KSn$_2$Br$_5$ [I4/mcm] / r2SCAN+rVV10 / volume per atom: 30.8 Å^3/atom
Mn$_3$AlH [P4mm] / r2SCAN / volume per atom: 11.1 Å^3/atom
MnO(SeO$_3$) [C2/m] / r2SCAN+rVV10 / volume per atom: 10.9 Å^3/atom; vs measured: MnO(SeO3) (Pnma): volume = 13.39 Å³/atom (diffraction)
Li$_5$Tc$_3$O$_{13}$ [P2$_1$] / r2SCAN / volume per atom: 14.4 Å^3/atom
Li$_2$BaPb [Pmmn] / r2SCAN / volume per atom: 29.2 Å^3/atom
TaNi2 [I4/mmm] / EAM (force field) (remark: doubtful: it relaxed to a cell whose proportions differ from the given one's by over 8%) / volume per atom: 12.7 Å^3/atom; vs measured: volume = 13.23 Å³/atom (diffraction)
AuCu3-type YIn$_3$ / PBE / volume per atom: 25.2 Å^3/atom; vs measured: volume = 24.33 Å³/atom (diffraction)
Cu$_3$SbTe$_4$ [P$\bar{4}$3m] / LDA / volume per atom: 23.0 Å^3/atom
half-Heusler ScAuSn [F$\bar{4}$3m] / r2SCAN / volume per atom: 22.6 Å^3/atom; vs measured: volume = 22.04 Å³/atom (diffraction)
Rb$_4$BrF$_3$ [Pm$\bar{3}$m] / PET-OMAD-S (machine-learned potential) / volume per atom: 28.5 Å^3/atom
NdScSb [I4/mmm] / PBE / volume per atom: 27.6 Å^3/atom
CaGe$_2$ [I4/mmm] / r2SCAN / volume per atom: 25.0 Å^3/atom
Na2SO3 [P-3] / r2SCAN / volume per atom: 13.0 Å^3/atom; vs measured: volume = 13.10 Å³/atom (diffraction)
NaSrSb [P$\bar{6}$2m] / PBE / volume per atom: 32.3 Å^3/atom
Al4Sb3P [Amm2], Imm2 order / PBEsol / volume per atom: 26.9 Å^3/atom
NbGa$_2$ [Pnma] / r2SCAN / volume per atom: 16.1 Å^3/atom